r2SCAN run on cubic K3CuO (Pm-3m) finished: calculated density = 2.24 g/cm3, energy relative to competing phases = 255 meV per atom, cohesive energy (E_coh) = 2.32 eV/atom
HSEsol run on hexagonal Cs2GaH3 (P63mc) finished: calculated E_g^dir = 2.52 eV, calculated density = 3.76 g/cm3, energy relative to competing phases = 29 meV per atom
PBEsol run on rhombohedral CoCu (R-3m), (11-20) face, 7.5 Å film finished: net magnetic moment μ = 0.86 Bohr magnetons per atom
AM05 run on antifluorite sodium telluride, at 6 GPa (remark: doubtful) finished: direction-averaged hole mass m_h (harmonic mean) = 0.620 m_0
r²SCAN+rVV10 run on Cs2PdCl5 (I4/mmm) finished: vertical energy gap from the conduction band edge to the next band up = 0.25 eV
PBEsol run on trigonal AlBNP (P3m1), -0.5% uniaxial strain along [1-100] finished: volume per atom = 11.4 Å3/atom
revPBE run on rhombohedral Al2NP (R3m), +1.5% biaxial strain in the (0001) plane, other dimensions held finished: lowest zone-centre optic mode frequency (negative when imaginary) = 154.1 cm-1
HSE06 run on tetragonal Ba3Nb4O13 (I4/mmm) finished: calculated E_g^dir = 2.08 eV
SCAN run on Pd (Fm-3m) finished: volume per atom = 14.8 Å3/atom [observed: volume 14.71 Å³/atom (diffraction)]
PBEsol, at 300 K with vibrations run on monoclinic TaNb4Sb2Te2 (Cm) finished: vibrationally corrected PBEsol equilibrium volume at 300 K = 21.14 Å3/atom
LDA run on monoclinic GeSn2S3Se3 (Cm), sheet, 2 layers finished: energy of cleavage = 0.30 J/m²
r²SCAN+rVV10 run on tetragonal Mg2PCl (I-42d) finished: formation energy = -1.14 eV/atom
PBEsol, harmonic run on hexagonal Zr6RuBi2 (P-62m), element: Ru finished: PBEsol frequency of the lowest zone-center optical mode (imaginary given as negative) = 75 cm-1, highest Γ-point phonon frequency without LO-TO splitting (PBEsol) = 214 cm-1, min ω_ph(q) over cell-doubling q (PBEsol, < 0 if imaginary) = 34 cm-1, GGA-PBEsol frequency of the leading phonon instability (negative, 0 if absent) = 0 cm-1, ω_max (PBEsol phonons) = 223 cm-1, ⟨ω_ph⟩ from PBEsol = 130 cm-1
r²SCAN+rVV10 run on monoclinic LiAlCl4 (lithium tetrachloroaluminate) (Pc) finished: calculated density = 1.96 g/cm3, cohesive energy (E_coh) = 3.72 eV/atom
PBEsol run on antifluorite Li2S (Fm-3m) finished: unit cell dimension a = 5.692 Å, calculated density = 1.655 g/cm3, mean nearest-neighbour (NN) spacing = 2.465 Å, min. internuclear distance = 2.465 Å [observed: a = 5.723 Å (diffraction), density 1.66 g/cm³]
r2SCAN run on tetragonal HfNbC2 (P4/mmm), 1 + 1 superlattice finished: formation energy = -0.92 eV/atom
MACE-MPA-0 (machine-learned potential) run on rhombohedral CoAuIn4 (R-3m) finished: Voigt–Reuss–Hill shear modulus = 28.02 GPa, E_VRH = 74.21 GPa, single-crystal elastic constant C11 = 110.1 GPa, single-crystal elastic constant C12 = 52.58 GPa, single-crystal elastic constant C13 = 50.30 GPa, single-crystal elastic constant C33 = 107.6 GPa
DD-r²SCANH with spin-orbit coupling run on trigonal BaSn2I6 (P-31m) finished: bandgap difference (lowest direct − fundamental, DD-r2SCANH) = 0.00 eV
HSEsol run on Li2CdGeSe4 (I-4) finished: calculated band gap = 2.82 eV [observed: Li2CdGeSe4 (orthorhombic): band gap 2.5 eV]
r²SCAN+U run on triclinic Mn3F8 (P-1) finished: largest site-resolved magnetic moment = 4.15 μB, μ_0M_s = 1.10 T, energy change from FM to the most stable non-FM ordering = 1 meV per magnetic atom
r2SCAN run on rhombohedral Na3Au3As2 (R-3m) finished: net magnetic moment μ = 0.00 Bohr magnetons per atom
r2SCAN run on trigonal La2C2Cl (P3121) finished: net magnetic moment μ = 0.00 Bohr magnetons per atom
r2SCAN run on monoclinic Ti2GeO6 (C2/m) finished: net magnetic moment μ = 0.00 Bohr magnetons per atom
r2SCAN run on monoclinic KLaSiS4 (P21) finished: formation energy = -1.70 eV/atom